GaCu$_2$Sr [R-3m] was studied in the RPA on the volume (on r²SCAN's orbitals), where its volume by the RPA equals 20.62 Å³ per atom. In the lab, GaCu2Sr (R-3m) shows a volume of 20.96 Å³/atom (diffraction).